First-principles data

Formula, Space group, Case, Theory, Result, expt.
NaBa2OsO6, Fm-3m, -, r²SCAN+rVV10, mass density 6.95 g/cm^3; formation energy ΔE_cp relative to the most competing phases -85 meV/atom; E_coh per atom 5.39 eV atom⁻¹; N(E_F) 0.37 per eV per atom, -
cubic SrF₂, Fm-3m, -1.5% (110) biaxial strain, vdW-DF-cx, V/N 15.8 Å3/atom, unstrained SrF2 (Fm-3m): volume 16.26 Å³/atom (diffraction)
O2 Si1, Cc, "(010) slab, film thickness 13.2 Å", HSE06@PBE, calculated E_g 3.49 eV, bulk O2 Si1 (phase not stated): band gap 9.0 eV (indirect)
Nb2In7C, P-3m1, "wavelength: 633, thickness: 10", PBEsol, "b* (yellowness/blueness) 2; chroma in the L*a*b* color space 2; solar absorptivity of a planar surface 18 %; T_vis (daylight, 10 nm thick film) 15 %; width of the hyperbolic energy window 0.00 eV; 633 nm reflectivity contrast between light polarizations 12 points", -
Ca1 Cl6 Mg2, -, ultrathin sheet, HSE06, VBM depth below vacuum 9.20 eV, -
Cl2 Pb1, Fm-3m, -, r²SCAN, mass density 5.37 g/cm^3; formation energy ΔE_cp relative to the most competing phases 19 meV/atom; E_coh per atom 3.18 eV atom⁻¹, "Cl2 Pb1 (Pnma): density 5.85 g/cm³ (293 K), cohesive energy 2.74 eV per atom (heats of formation)"
Ca1 Cl3 Ga1, R3c, -, G0W0 from r²SCAN (with r²SCAN's spin-orbit coupling added), "calculated direct bandgap E_g,dir (G0W0 with SOC) 6.64 eV; calculated difference between the direct and fundamental band gaps (G0W0+SOC) 0.12 eV", -
ordered ZnS₀.₅Te₀.₅, R3m, +2.25% (0001) biaxial strain, PBEsol, V/N 24.2 Å3/atom, -